Aluminum at the nickel position (Al$_{Ni}$) in NiFe (R$\bar{3}$m) (1 in 16) was studied in PBEsol, where its lattice constant a equals 2.475 Å, its lattice parameter c equals 12.25 Å, its ⟨d⟩ from the doped site to its 12 NNs equals 2.509 Å and its per-atom volume change ΔV/V$_{0}$ equals 0.615 %.
Within PBE, Al$_{3}$As$_{2}$Sb (Cm) is found to have a lattice constant a of 7.219 Å, a b lattice parameter of 12.51 Å and a lattice parameter c of 4.172 Å.
Within PBEsol, RhCu (P-6m2) is found to have a lattice constant a of 2.624 Å, a lattice parameter c of 4.261 Å, a theoretical density of 10.88 g/cc, a mean NN distance of 2.614 Å, a minimum first-shell coordination distance d$_{min}$ of Rh of 2.614 Å and a distance from rhodium to the furthest atom in its first coordination sphere of 2.624 Å.
Within r2SCAN, beta-gallia is found to have a lattice constant a of 12.28 Å, a b lattice parameter of 3.048 Å, a lattice parameter c of 5.828 Å, a theoretical density of 5.877 g/cc, a mean NN distance of 1.868 Å and a conventional unit-cell parameter β of 103.8 °. Experimentally, Ga2O3 (C2/m) has a = 4.982, c = 13.433 Å (298 K, on the paper's own axes) and a density of 5.9 g/cm³ (β).
Within PBEsol, hexagonal zinc(II) selenide (at 0.5 GPa) is found to have a lattice constant a of 3.970 Å, a lattice parameter c of 6.525 Å, a theoretical density of 5.384 g/cc, a mean NN distance of 2.435 Å, a minimum first-shell coordination distance d$_{min}$ of Zn of 2.435 Å and a distance from zinc to the furthest atom in its first coordination sphere of 2.439 Å. As measured, ZnSe (wurtzite, P63mc) at ambient pressure has a = 4.01, c = 6.54 Å and a density of 5.266 g/cm³.
cristobalite-type BAsO4 (I-4) (+0.5% biaxial strain in the (001) plane) was studied in r2SCAN, where its lattice constant a equals 4.518 Å, its lattice parameter c equals 6.796 Å, its theoretical density equals 3.585 g/cc, its mean NN distance equals 1.508 Å, its minimum first-shell coordination distance d$_{min}$ of B equals 1.471 Å and its distance from boron to the furthest atom in its first coordination sphere equals 1.471 Å. As measured, unstrained BAsO4 (tetragonal, I-4) has a = 4.467, c = 6.79 Å and a density of 3.64 g/cm³ (298 K).
Within r2SCAN, Ti$_{2}$HfCN$_{2}$ (Imm2) is found to have a lattice constant a of 3.102 Å, a b lattice parameter of 4.360 Å and a lattice parameter c of 9.322 Å.
zinc telluride (ZnTe) (F$\bar{4}$3m) (at 1 GPa) was studied in PBEsol, where its lattice constant a equals 6.029 Å, its theoretical density equals 5.848 g/cc, its mean NN distance equals 2.611 Å, its minimum first-shell coordination distance d$_{min}$ of Zn equals 2.611 Å, its distance from zinc to the furthest atom in its first coordination sphere equals 2.611 Å and its volume change equals -1.737 %. As measured, ZnTe (F-43m) at ambient pressure has a density of 5.64 g/cm³ (300 K). As measured, ZnTe (cubic, F-43m) at ambient pressure has a = 6.1 Å.
Within r2SCAN+D3(BJ), PtSTe (P$\bar{3}$m1) is found to have a lattice constant a of 3.818 Å and a lattice parameter c of 9.922 Å.
TaMo$_{3}$S$_{5}$Se$_{3}$ (Pm) (+1.5% uniaxial strain along [001]) was studied in PBE+D3(BJ), where its lattice constant a equals 5.602 Å, its b lattice parameter equals 3.235 Å, its lattice parameter c equals 12.43 Å, its theoretical density equals 6.386 g/cc, its mean NN distance equals 2.442 Å and its minimum first-shell coordination distance d$_{min}$ of S equals 2.406 Å.
Within PBEsol, tantalum(V) oxide (Ta$_{2}$O$_{5}$) (Cmmm) (under -1% of biaxial strain in the (001) plane) is found to have a lattice constant a of 3.807 Å, a b lattice parameter of 12.89 Å and a lattice parameter c of 3.870 Å.
Germanium at the antimony position (Ge$_{Sb}$) in TlSbO$_{2}$ (P4mm) (under -2.25% of biaxial strain in the (001) plane (on the ordered crystal's own axes), 1 in 8) was studied in rev-vdW-DF2, where its lattice constant a equals 3.715 Å, its lattice parameter c equals 5.277 Å, its ⟨d⟩ from the doped site to its 4 NNs equals 1.987 Å and its per-atom volume change ΔV/V$_{0}$ equals -2.197 %.
alpha-lithia (at 5 GPa) was studied in PBEsol, where its lattice constant a equals 4.505 Å, its theoretical density equals 2.171 g/cc, its mean NN distance equals 1.951 Å, its minimum first-shell coordination distance d$_{min}$ of Li equals 1.951 Å, its distance from lithium to the furthest atom in its first coordination sphere equals 1.951 Å and its volume change equals -5.199 %. In experiments on Li2O (Fm-3m) at ambient pressure, a = 4.612 Å (diffraction) and the density is 2 g/cm³ (293 K).
CdZnO2 (P3m1) was studied in PBEsol, where its lattice constant a equals 3.380 Å, its lattice parameter c equals 5.636 Å, its theoretical density equals 6.247 g/cc and its mean NN distance equals 2.018 Å.
Within PBEsol, Hf$_{5}$SiN$_{8}$ (R$\bar{3}$m) (at 5 GPa) is found to have a lattice constant a of 6.273 Å, a lattice parameter c of 14.72 Å, a theoretical density of 10.25 g/cc, a mean NN distance of 2.013 Å, a minimum first-shell coordination distance d$_{min}$ of Hf of 1.969 Å and a distance from hafnium to the furthest atom in its first coordination sphere of 2.154 Å.
AlBP$_{2}$ (P3m1) (-1% biaxial strain in the (11-20) plane) was studied in PBEsol, where its lattice constant a equals 3.464 Å, its lattice parameter c equals 5.929 Å, its theoretical density equals 2.668 g/cc, its mean NN distance equals 2.065 Å, its minimum first-shell coordination distance d$_{min}$ of P equals 1.965 Å and its distance from phosphorus to the furthest atom in its first coordination sphere equals 2.349 Å.